Calculated properties

Er$_2$CBi (P6$_3$/mmc, hexagonal) was studied in PBEsol, Reuss's bound at 300 K, where its Reuss lower bound on the bulk modulus at T = 300 K from GGA-PBEsol equals 84.9 GPa.

Rb$_2$Na$_2$ZnP$_2$ (R-3m, rhombohedral) was studied in DFT (r2SCAN), where its mean atomic volume equals 31.9 Å³/atom.

fcc gold was studied in DFT (PBEsol), where its lattice parameter a equals 4.082 Å, its mass density equals 19.23 g cm⁻³, its ⟨d$_{NN}$⟩ equals 2.886 Å, its distance from gold to the closest atom in its first coordination shell equals 2.886 Å and its first-shell Au bond distance (max.) equals 2.886 Å. In experiments on Au (Fm-3m), a = 4.079 Å (fcc, 298 K, X-ray diffraction) and the density is 19.3 g/cm³ (native gold).

monoclinic Sr2HfNbO6 (P2_1/c) (bands: r2scan, kelvin: 600) was studied in r²SCAN+DMFT on the frontier bands at 600 K, where its instantaneous local moment √⟨m_z²⟩ from DMFT for the frontier bands equals 1 μ_B.

RhO(OH) (rhodium oxyhydroxide) (R3m, rhombohedral) was studied in r²SCAN+D4, where its total magnetic moment per atom equals 0.00 μ_B/atom.

Fluorine on the oxygen site ($\mathrm{F_{O}}$) in HfO$_2$ (hafnium oxide) (P4$_2$/nmc, tetragonal) (6.25% F-doped, under -3% (001) epitaxial strain) was studied in DFT (PBEsol) (remark: doubtful: the moment doesn't fit the electron count, so bands are partly filled on this k-mesh), where its net μ$_{spin}$ per cell equals 0.631 μ_B and its largest on-site spin moment equals 0.108 μ_B.

Within DFT (LDA), Na (sodium) (Im-3m, cubic) is found to have a density of states N(E) averaged over approximately E$_F$ ± 0.2 eV of 0.455 states/eV per atom, an average v$_F$ of 10.77 10⁵ m/s, a Drude ħω_p (rms average over x, y and z) of 6.052 eV and a direction-averaged ρλ of 13.94 10⁻¹⁶ Ω m². Experiment gives Na (Im-3m) a plasma energy of 5.91 eV (from optical plasma edge, core polarisation neglected).

TlAl$_2$TeBr$_5$ (Pm, monoclinic) was studied in a learned potential, harmonic, on a structure that the potential relaxed and DFT didn't, where its MLIP-predicted lowest ω$_{opt}$(Γ) (< 0 if imaginary) equals 26 cm^-1, its highest Γ-point phonon frequency without LO-TO splitting (machine-learning potential) equals 466 cm^-1, its lowest phonon frequency at cell-doubling wavevectors from a machine-learning potential (negative if imaginary) equals 16 cm^-1, its largest imaginary phonon frequency from a machine-learning potential (given as negative, 0 if none) equals 0 cm^-1, its maximum phonon frequency (machine-learning potential) equals 475 cm^-1 and its mean phonon frequency ⟨ω⟩ (MLIP) equals 142 cm^-1.

SrZn$_2$P$_2$ (P-3m1, trigonal) was studied in DFT (PBEsol) (remark: without LO-TO splitting), where its top zone-centre optical mode equals 299 cm^-1. In the lab, SrZn2P2 (P-3m1) shows a highest zone-centre phonon of 313 cm⁻¹ (film, Raman).

CaScSiH (P-6m2) was studied in DFT (LDA), where its density of states N(E) averaged over approximately E$_F$ ± 0.2 eV equals 0.161 states/eV per atom, its average v$_F$ equals 4.105 10⁵ m/s, its shear modulus (VRH average) equals 29.78 GPa, its Young's modulus (Voigt–Reuss–Hill average) equals 77.40 GPa, its VRH Poisson's ratio equals 0.299 and its longitudinal sound speed in the polycrystalline material equals 6.268 km/s.

Within r²SCAN+U+rVV10, Mn$_5$Cl$_8$ (R-3m, rhombohedral) is found to have a mass density of 3.14 g cm⁻³, a formation energy with respect to competing phases of 105 meV/atom and a total density of states (TDOS) at E$_F$ of 0.01 per eV per atom.

NaCrVF$_6$ (P312, trigonal) was studied in r²SCAN+U, where its mean atomic volume equals 11.9 Å³/atom.